Measured properties

NaCu4As3O12 (C2/c, 80 atoms per cell, diffraction) | experimental | volume of the unit cell 961 Å³
Mg (hcp, P63/mmc, 2 atoms per cell, powder, 300 K, X-ray diffraction) | experimental | volume of the unit cell 46 Å³
RhSi (CsCl type, Pm-3m, Z = 1) | experimental | volume of the unit cell 26 Å³
Na2SrSnS4 (trigonal, R3c, hexagonal axes, Z = 18) | experimental | volume of the unit cell 3500 Å³
YMg (Pm-3m, 2 atoms per cell, diffraction) | experimental | volume of the unit cell 55 Å³
C10H3F4N3O3 (P-1, Z = 2, 173 K, diffraction) | experimental | volume of the unit cell 516 Å³
Hf5Sn3 (P63/mcm, 16 atoms per cell, diffraction) | experimental | volume of the unit cell 355 Å³
SmN (NaCl type, Fm-3m, Z = 4) | experimental | volume of the unit cell 129 Å³
InP (cubic, F-43m, 8 atoms per cell) | experimental | volume of the unit cell 201 Å³
NiGa (B2, Pm-3m, 2 atoms per cell) | experimental | volume of the unit cell 24 Å³
YClO (P4/nmm, Z = 2, powder X-ray diffraction) | experimental | volume of the unit cell 100 Å³
Bi2Ir2O7 (cubic pyrochlore, Fd-3m, Z = 8, single crystal, 90 K, single-crystal X-ray diffraction) | experimental | volume of the unit cell 1100 Å³
CuSiO2(OH)2 (dioptase, R-3, hexagonal axes, Z = 18) | experimental | volume of the unit cell 1460 Å³
CdGa2S4 (I-4, Z = 2, diffraction) | experimental | volume of the unit cell 313 Å³
VN (face centred cubic, Fm-3m, Z = 4) | experimental | volume of the unit cell 71 Å³
Ag3SbS3 (R3c, hexagonal axes, 42 atoms per cell, diffraction) | experimental | volume of the unit cell 922 Å³